Calculated properties

We ran PBE on wurtzite boron monophosphide (under 16 GPa) and found that its calculated energy gap is 0.59 eV. As measured, BP (phase not stated) at ambient pressure has a band gap of 2.1 eV (approximate value).

We ran r2SCAN on yttrium scandium aluminum nitride (YScAl2N4) in P4mm and found that its density ρ is 4.576 g/cc, its average nearest-neighbor distance ⟨d_NN⟩ is 1.987 Å, its lattice parameter a is 3.213 Å, its unit-cell parameter c is 8.570 Å and its Al-site bond length averaged over the 6 nearest neighbours is 2.167 Å.

We ran r2SCAN on rhenium platinum carbide (Re2PtC) in P-6m2 and found that its density ρ is 19.22 g/cc, its energy above the convex hull of competing phases is 239 meV/atom, its cohesive energy is 7.04 eV atom⁻¹ and its N(E_F) is 0.66 per eV per atom.

When CoRuP in Pnma is calculated with r2SCAN, the density ρ is 9.11 g/cc, the cohesive energy is 5.29 eV atom⁻¹ and the N(E_F) is 0.512 per eV per atom.

When cesium barium chloride (CsBaCl3) in P213 is calculated with PBE, the formation energy per atom is -2.34 eV atom⁻¹.

When AgCd in Pm-3m (-2.4% uniaxial strain along [111]) is calculated with LDA (remark: doubtful), the strain energy per atom is 6.848 meV/atom.

When ytterbium orthoaluminate in Pnma is calculated with HSE06, the calculated smallest direct gap is 4.63 eV, the density ρ is 8.27 g/cc and the energy above the convex hull of competing phases is 25 meV/atom. When it is measured, the optical gap is 5.0 eV (295 K, optical absorption edge).

When B2Ba2BeO6 in C2 (NM calculation) is calculated with r2SCAN+rVV10, the calculated smallest direct gap is 4.24 eV.

When rubidium thallium oxide (RbTlO2) in R-3m is calculated with HSE06, the calculated smallest direct gap is 2.20 eV, the density ρ is 8.02 g/cc and the energy above the convex hull of competing phases is -33 meV/atom.

When CaN3Nd3O in P4/mmm is calculated with PBE, the atomic volume is 16.7 Å3/atom.

When trimanganese silicide in I4/mmm is calculated with r2SCAN, the site magnetic moment (max.) is 3.33 μ_B, the magnetisation μ_0M is 0.26 T, the spin polarization ratio at the Fermi energy (absolute value) is 77 % and the min(E_non-FM) − E_FM is -159 meV per magnetic atom. Experimentally, Mn3Si (D0_3, Fm-3m) has an ordered moment of 0.19 μB (for Mn, 4.2 K, B/D sites).

We ran PBEsol on the Mo-Rh-Al compound Mo2RhAl5 in P4/mmm and found that its formation energy per atom is -0.23 eV atom⁻¹.